Within an estimate of Ce³⁺'s light (PBEsol ΔSCF and a learned potential's force constants, scaled to measurement), Gd₂LuMg₂Si₃O₁₁N (I4̄, No. 82) is found to have an estimated Ce³⁺ 5d–4f photoluminescence (PL) energy of 1.69 eV.
Within an estimate of Ce³⁺'s light (PBEsol ΔSCF and a learned potential's force constants, scaled to measurement), KGd₃S₄F₂ (P3̄m1, No. 164) is found to have an estimated Ce³⁺ 5d–4f photoluminescence (PL) energy of 2.30 eV.
Li₄Sr₂CaSi₂N₆ (Cm, No. 8) was studied in an estimate of Ce³⁺'s light (PBEsol ΔSCF and a learned potential's force constants, scaled to measurement), where its estimated Ce³⁺ 5d–4f photoluminescence (PL) energy equals 1.35 eV.
Within an estimate of Ce³⁺'s light (r²SCAN+U ΔSCF and a learned potential's force constants, scaled to measurement), GdF3 (Fm-3m) (remark: in a strongly distorted host) is found to have an estimated Ce³⁺ 5d–4f photoluminescence (PL) energy of 4.91 eV.
Ba2TeBr2 (P-3m1) was studied in an estimate of Ce³⁺'s light (r²SCAN+U ΔSCF and a learned potential's force constants, scaled to measurement), where its estimated Ce³⁺ 5d–4f photoluminescence (PL) energy equals 3.11 eV.
KSrY(BO₃)₂ (R3m, No. 160) was studied in an estimate of Ce³⁺'s light (r²SCAN+U ΔSCF and a learned potential's force constants, scaled to measurement), where its estimated Ce³⁺ 5d–4f photoluminescence (PL) energy equals 3.08 eV.
Within an estimate of Ce³⁺'s light (PBEsol ΔSCF and a learned potential's force constants, scaled to measurement), Li₄BaSrCaSi₂N₆ (P1, No. 1) is found to have an estimated Ce³⁺ 5d–4f photoluminescence (PL) energy of 1.31 eV.